{"compound": "triclinic HfO8Zr3", "space_group": "P1, no. 1", "system": "Hf vacancy (VHf), in the growth that favours it most", "method": "r2SCAN with HSE06 band edges", "remark": "further charges may be stable", "formation energy with Fermi level in mid gap [eV]": 2.50}
{"compound": "trigonal BaGa2MgPd2", "space_group": "P-3m1, no. 164", "method": "r²SCAN", "elastic constant (C11) [GPa]": 122, "elastic constant (C12) [GPa]": 48.4, "elastic constant (C13) [GPa]": 35.8, "elastic constant (C33) [GPa]": 90.8, "elastic constant (C44) [GPa]": 23.5, "elastic constant (C14) [GPa]": 12.7}
{"compound": "Im-3m Na(100) on P4/mmm PdHg(101), fit 2", "method": "r2SCAN+rVV10", "work of separation [J/m²]": 1.16, "shortest distance across [Å]": 2.72, "contact potential [eV]": -1.96}
{"compound": "trigonal AsBGa2S2", "space_group": "P3m1, no. 156", "method": "HSE06", "theoretical least direct gap [eV]": 2.81}
{"compound": "orthorhombic BIn2Ir2", "space_group": "Immm, no. 71", "system": "at 1.5 GPa", "method": "MACE-MPA-0 (machine-learned potential)", "remark": "without LO-TO splitting", "highest zone-center phonon [cm⁻¹]": 530}
{"compound": "orthorhombic Co5Fe", "space_group": "Cmmm, no. 65", "system": "face: (1 9 1)", "method": "r²SCAN", "mean surface energy of the equilibrium shape [J/m²]": 2.60, "share of the equilibrium shape on its main form of face [%]": 38, "flatness of the equilibrium shape": 1.01, "elongation of the equilibrium shape": 1.03, "sphericity of the equilibrium shape": 0.96, "formation energy of a 5 nm particle [eV per atom]": 0.210}
{"compound": "Mg3Se2S", "space_group": "Cc", "method": "DD-r2SCANH with spin-orbit coupling", "theoretical band gap [eV]": 4.77}
{"compound": "rhombohedral NaO3Ru", "space_group": "R-3, no. 148", "method": "r²SCAN", "nearest neighbours (Ru–O) [Å]": 1.94, "nearest neighbours (Na–O) [Å]": 2.29}
{"compound": "monoclinic PtSn3Sr3", "space_group": "C2/m, no. 12", "system": "119Sn Mössbauer effect", "method": "r²SCAN", "mean isomer shift against CaSnO3 or SnO2 [mm/s]": 1.97}
{"compound": "rhombohedral GaHf2V3", "space_group": "R-3m, no. 166", "method": "r²SCAN", "bulk modulus [GPa]": 115}
{"compound": "tetragonal CrO4Rh", "space_group": "I41md, no. 109", "method": "r2SCAN+U", "plasma frequency [eV]": 2.02, "rms Fermi velocity [×10⁵ m/s]": 3.19, "resistivity times mean free path [×10⁻¹⁶ Ω m²]": 39.6, "lowest plasma frequency [eV]": 1.94, "highest plasma frequency [eV]": 2.05, "resistivity times mean free path along best axis [×10⁻¹⁶ Ω m²]": 39.1}
{"compound": "monoclinic platinum(II) nitrate", "space_group": "P21/c, no. 14", "method": "r2SCAN+rVV10", "mean Bader basin volume (Pt) [Å³]": 19.0, "mean Bader basin volume (N) [Å³]": 5.6, "mean Bader basin volume (O) [Å³]": 12.7}
{"compound": "tetragonal As4GeSnZn2", "space_group": "I-4, no. 82", "method": "r²SCAN", "elastic constant (C16) [GPa]": -0.4}
{"compound": "K2H2S", "space_group": "I4/mmm", "method": "r2SCAN shifted to the HSE06 gap", "onset of direct absorption at 1 per μm [eV]": 4.82, "theoretical onset above band gap [eV]": 0.27, "onset of direct absorption at 10 per μm [eV]": 4.90, "direct absorption at 589 nm [per μm]": 0.00, "efficiency of an ideal solar cell 0.5 μm thick by direct absorption [%]": 0.0}
{"compound": "NdNi2As2", "space_group": "I4/mmm", "system": "(001) surface, ending in half a plane of Nd over As", "method": "r²SCAN", "surface energy [J/m²]": 1.07}
{"compound": "YBiO3", "space_group": "P-3m1", "system": "2 + 2 superlattice", "method": "r²SCAN", "electron effective mass [electron masses]": 0.57}
{"compound": "WMoSe4", "space_group": "P-6m2", "system": "Gd on W's site", "method": "r2SCAN+rVV10 with HSE06 band edges", "remark": "further charges may be stable", "unpaired electrons outside 4f shells (charge 0)": 3}
{"compound": "CaFeO3", "space_group": "Pm-3m", "system": "on the lattice of BaFeO3", "method": "r2SCAN+rVV10", "density of states within about 0.2 eV of the Fermi level [states/eV per atom]": 0.120, "spin polarisation near the Fermi level [%]": 72.22, "largest spin moment on one atom [μB]": 3.448, "observed": "CaFeO3 (Pnma): ordered moment 3.5 μB (for Fe, the larger of two Fe moments, in a spiral model, at 15 K, by neutron diffraction, on a powder)"}
{"compound": "monoclinic calcium thiocyanate", "space_group": "C2/c, no. 15", "method": "r²SCAN", "volume [Å³ per atom]": 17.3, "observed": "volume 17.37 Å³/atom (diffraction)"}
{"compound": "tetragonal CuMnPd2", "space_group": "P4/mmm, no. 123", "method": "r2SCAN with spin–orbit coupling", "magnetic anisotropy constant [MJ/m³]": -0.29, "magnetic anisotropy energy [meV per magnetic atom]": -0.10, "spin magnetisation [T]": 0.94}
{"compound": "beta-TeO2", "space_group": "Pbca", "system": "Sn on Te's site", "method": "r2SCAN+rVV10 with HSE06 band edges", "remark": "further charges may be stable", "zero phonon line (hole capture at charge -2) [eV]": 2.30, "relaxation energy (hole capture at charge -2) [eV]": 1.00, "mean phonon energy (hole capture at charge -2) [meV]": 47, "lower bound on the Huang Rhys factor (hole capture at charge -2)": 21.3, "classical barrier to nonradiative capture (hole capture at charge -2) [eV]": 0.43, "emission peak if radiative (hole capture at charge -2) [eV]": 1.30}
{"compound": "monoclinic K2NbO12Os3", "space_group": "C2, no. 5", "method": "HSE06", "theoretical band gap [eV]": 1.06}
{"compound": "LaMg8Ir4", "space_group": "I4/mmm", "method": "r²SCAN", "permittivity at 633 nm (ε1)": -0.86, "permittivity at 633 nm (ε2)": 12}
{"compound": "rhombohedral Pd4PtSn10", "space_group": "R-3m, no. 166", "method": "r²SCAN", "formation energy [eV per atom]": -0.36}
{"compound": "GaN covered by amorphous Zr0.6La0.4O1.1N0.47", "method": "r2SCAN with hybrid band edges", "remark": "a learned potential made the glass", "hole barrier [eV]": -0.295}
{"compound": "tetragonal B2Ir5Mg2Ni", "space_group": "P4/mbm, no. 127", "method": "r²SCAN", "states at Fermi level with spin-orbit coupling [per eV per atom]": 0.37, "cohesive energy with spin-orbit coupling [eV/atom]": 5.64}
{"compound": "triclinic AgPRb2S4", "space_group": "P-1, no. 2", "system": "element: S, hole: whole", "method": "r2SCAN, with a whole hole", "first inflection of the S K edge with a whole hole [eV]": 2470.8, "first peak of the S K edge with a whole hole [eV]": 2471.3, "cross-section at the first peak of the S K edge with a whole hole [Mb]": 0.144, "tallest peak of the S K edge with a whole hole [eV]": 2471.3}
{"compound": "cubic IrMgRh6", "space_group": "Fm-3m, no. 225", "method": "r²SCAN", "mean Bader basin volume (Mg) [Å³]": 4.8, "mean Bader basin volume (Rh) [Å³]": 15.1, "mean Bader basin volume (Ir) [Å³]": 15.6}
{"compound": "tetragonal MnNi5S", "space_group": "P4/mmm, no. 123", "method": "r²SCAN", "volume [Å³ per atom]": 11.5}
{"compound": "C4H4CuN4O6", "space_group": "Pmna", "method": "r2SCAN+rVV10", "volume [Å³ per atom]": 10.2, "observed": "volume 10.50 Å³/atom (100 K, diffraction)"}
{"compound": "CrIrTe", "space_group": "Cmcm", "system": "+3.6% shear strain between [010] and [001]", "method": "r2SCAN+D3(BJ)", "lowest optical phonon at the zone centre (negative if imaginary) [cm⁻¹]": 79.54}
{"compound": "orthorhombic CuLa2MnSi4", "space_group": "Amm2, no. 38", "method": "r²SCAN", "remark": "doubtful: it includes the strain energy of another functional's geometry", "formation energy [eV per atom]": -0.59}